Computed values

r2SCAN with independent particles and G0W0's gap run on ZrTiO4 (space group I-4m2) finished: independent-particle electronic dielectric constant = 4.47
r2SCAN+rVV10 run on 1T-hafnium ditelluride finished: interlayer sliding barrier = 3.06 meV/Å², energy barrier for interlayer sliding at the more resistant gap if two exist = 3.06 meV/Å²
r2SCAN+rVV10 run on brucite (magnesium hydroxide) finished: interlayer sliding barrier = 11.37 meV/Å², energy barrier for interlayer sliding at the more resistant gap if two exist = 11.37 meV/Å²
r²SCAN run on CaMgZnN₂ (space group #156) finished: conduction-band effective mass = 0.20 mₑ
r²SCAN run on hcp yttrium, (11-20)-plane biaxial strain: +0.75% finished: bulk resistivity at room temperature = 63 uOhm cm [experiment: unstrained Y (P63/mmc): resistivity = 59.6 μΩ cm (polycrystal, 295 K, handbook value)]
LDA run on HfTiWMoSi₄ (space group #6), superlattice with 2/2 periodicity finished: near-Fermi-level density of states (DOS, window half-width ≈ 0.4 eV) = 0.488 states/eV per atom
revTPSS run on InB3N4 (space group P-43m) finished: conduction-band effective mass = 0.91 mₑ
RPBE run on ErPd₂Si₂(103) (space group #139) finished: RPBE activation energy for N₂* dissociation = 1.07 eV, DFT-RPBE N₂ dissociation barrier starting from the gas-phase molecule = 0.82 eV, E_ads(dissociated N₂, adjacent fragments, RPBE) = -0.31 eV, RPBE transition-state energy for N₂ dissociation = 0.82 eV, non-dissociative N₂ adsorption energy with the RPBE functional = -0.25 eV
rSCAN run on CoGa3 (space group P4/mmm), on the lattice of CoAl3 finished: near-Fermi-level density of states (DOS, window half-width ≈ 0.2 eV) = 0.463 states/eV per atom, average electron speed at the Fermi level = 6.540 10⁵ m/s
r2SCAN run on SnO₂ doped with gallium (10^16.65 atoms/cm³) and bismuth (10^16 atoms/cm³) and grown in 10^0 bar of hydrogen at 1300 °C and anion share 1 (remark: hydrogen from H2 or its compound with the anion, whichever gives it the lower chemical potential) finished: Fermi level at 300 K = 0.197 eV, thermal ionisation energy of the acceptor = 0.147 eV, log10 of the compensating charge density in cm⁻³ = 16.02, log10 concentration at the solubility limit (at./cm³) = 19.72, dopant chemical potential relative to saturation = -1.29 eV
PBEsol run on ordered AlP₀.₅As₀.₅(11-20) (space group #160), film thickness 3.9 Å finished: E_vac − E_VBM = 5.9 eV
PBE run on Cr₂TeO₆ (space group #136) finished: V/N = 11 Å^3/atom [experiment: volume = 10.35 Å³/atom (diffraction)]
PBE run on TaIr3 (space group P63/mmc) finished: E_form = -0.7 eV atom⁻¹
r²SCAN run on TlSeH (space group #129) finished: conduction-band effective mass = 0.46 mₑ
Boltzmann equation in PET-MAD, on a structure that the potential relaxed and DFT didn't run on TlLaS₄ (space group #85), temperature: 300 finished: fractional contribution of the wave-like channel to κph at T = 300 K from the BTE using a machine-learning potential (MLP) = 14 %, four-phonon scattering fraction for heat-carrying phonons at 300 K (BTE, MLIP) = 18 %, MLIP-BTE mean free path Λ50 at 50% thermal conductivity accumulation at 300 K = 5.8 nm
r2SCAN+rVV10 run on LiBaN (space group I4/mmm) finished: mass density = 4.24 g/cm3, decomposition energy (negative if stable) = 250 meV per atom, cohesive energy (E_coh) = 3.21 eV atom⁻¹, density of states at the Fermi level = 0.56 per eV per atom
r²SCAN run on TiOBr (titanium oxybromide) (space group #59) finished: magnetization M = 0.0 μ_B/atom
SevenNet-0 (machine-learned potential) run on MnFeNi2 (space group P4/mmm) finished: wavenumber of the lowest-lying optical phonon at the Brillouin zone centre (negative if imaginary) = 100.2 1/cm
r²SCAN run on YbCuSi (space group #194) finished: mass density = 7.84 g/cm3, decomposition energy (negative if stable) = -39 meV per atom, cohesive energy (E_coh) = 4.10 eV atom⁻¹, density of states at the Fermi level = 1.58 per eV per atom
LDA run on NaSrSb (space group #189) (remark: doubtful: it includes the strain energy of another functional's geometry) finished: E_form = -0.9 eV atom⁻¹
PBEsol with the coupling to phonons run on Na2HgPb (space group F-43m) finished: electronic heat capacity coefficient γel = 2.46 mJ/(mol K²)
r²SCAN run on Ba₂CoF₆ (space group #139) finished: calculated Eg = 1.7 eV
r²SCAN run on Sr₂NiIrO₆ (space group #148) finished: V/N = 12 Å^3/atom
r2SCAN+rVV10 run on CsTaO₂Cl₂ (space group #189) finished: magnetization M = 0.0 μ_B/atom